Calculated properties

Compound; Space group; System; expt.; Method; Remark; Result
NaCl-type KI; -; -; bulk modulus 12.15 GPa (rock salt, single crystal, 298 K, adiabatic, ultrasonic pulse); PBEsol; -; B0 13 GPa
LuScCo4B4; P4/mmm; -; -; r²SCAN; -; formation enthalpy -0.55 eV/atom
MnTiB2O6; R-3, no. 148; gap: HSE06, wavelength: 589, thickness: 500; -; r2SCAN+U with independent particles and HSE06's gap, at 589 nm; -; "index of refraction at λ = 589 nm (if hν is below the direct bandgap) 2.10; refractive-index anisotropy Δn at 589 nm (when below the direct energy gap) 0.067"
villiaumite (NaF); -; -; band gap 11.5 eV; PBEsol; -; theoretical VBM–CBM gap 6.12 eV
ZrCl3; Immm, no. 71; -; ZrCl3 (phase not stated): density 3 g/cm³ (291 K); r2SCAN+rVV10; -; "ρ 3.38 g/cm³; decomposition energy (negative if stable) 64 meV atom⁻¹; atomisation energy per atom 4.53 eV/atom; D(EF) 0.46 per eV per atom"
LaHgI5; Cm; -; -; a calculation of effective masses (r2SCAN on HSE06+D3's structure, without spin-orbit coupling); -; "minimum eigenvalue of the hole effective-mass tensor 1.36 mₑ; effective hole mass mh* along the direction of largest mass 17.91 mₑ; separation ΔE between the top valence band and the next lower band at the hole band edge 0.35 eV; smallest splitting between the lowest and next conduction bands near the conduction band minimum 0.32 eV; smallest energy separation to the next band among states near the valence band maximum 0.02 eV; splitting between the spin-up and spin-down conduction band minima 0.00 eV"
CdAg; Pm-3m, no. 221; under 3 GPa; -; PBEsol; without LO-TO splitting; highest phonon wavenumber at q = 0 (without LO–TO splitting) 149 1/cm
Co3ErSi2; Imma, no. 74; -; -; r²SCAN; -; "ρ 8.46 g/cm³; decomposition energy (negative if stable) 15 meV atom⁻¹; D(EF) 0.28 per eV per atom"